Crystal, Space group, System, Functional, Theoretical electronic band gap [eV], measured
CsSiAsTe, #186, -, HSE06, 2.4, -
Ti3Y2O9, #62, -, DD-r2SCANH with spin-orbit coupling, 4.3, -
Bi2O2Te, #139, +0.5% uniaxial strain along [110], MN12-SX, 0.5, -
K2ZnSe2, Ibam, on the lattice of K2MnSe2, r2SCAN, 2.6, "unstrained K2ZnSe2 (Ibam): band gap = 3.4 eV (powder, diffuse reflectance)"